{"formula": "KNa₂GdBr₆", "sg": "R3", "xc": "an estimate of Ce³⁺'s light (r²SCAN+U ΔSCF and a learned potential's force constants)", "estimated Stokes shift for trivalent cerium [eV]": 0.10, "estimated spectral width of each of the two luminescence bands of trivalent cerium at 300 K [meV]": 123}
{"formula": "La₃Al₅O₁₂", "sg": "Ia3̄d", "xc": "an estimate of Ce³⁺'s light (PBEsol ΔSCF and a learned potential's force constants)", "estimated Stokes shift for trivalent cerium [eV]": 0.30, "estimated spectral width of each of the two luminescence bands of trivalent cerium at 300 K [meV]": 241}
{"formula": "La₂MgHfO₆", "sg": "R3̄", "xc": "an estimate of Ce³⁺'s light (r²SCAN+U ΔSCF and a learned potential's force constants)", "estimated Stokes shift for trivalent cerium [eV]": 0.37, "estimated spectral width of each of the two luminescence bands of trivalent cerium at 300 K [meV]": 246}
{"formula": "Sr₄Al₆O₁₃", "sg": "I4̄3m", "xc": "an estimate of Ce³⁺'s light (r²SCAN+U ΔSCF and a learned potential's force constants)", "estimated Stokes shift for trivalent cerium [eV]": 0.72, "estimated spectral width of each of the two luminescence bands of trivalent cerium at 300 K [meV]": 332}
{"formula": "Ca₃Al₂O₆", "sg": "I4/mmm", "xc": "an estimate of Ce³⁺'s light (r²SCAN+U ΔSCF and a learned potential's force constants)", "estimated Stokes shift for trivalent cerium [eV]": 0.25}